Formula  Symmetry  Functional  Theoretical minimum direct energy gap [eV]  Theoretical SOC-corrected band gap [eV]  observed
C4H4ON2S  P-1  HSE  4.13  3.99  -
delafossite AgAlO<sub>2</sub>  R-3m  HSE  4.15  2.79  band gap = 3.2 eV (3-layer polytype, powder, diffuse reflectance)
TlBa<sub>2</sub>Cd<sub>2</sub>V<sub>3</sub>O<sub>12</sub>  I4<sub>1</sub>/acd  HSE  3.81  3.79  -
PbBi<sub>6</sub>Te<sub>10</sub>  R-3m  HSE  0.84  0.10  -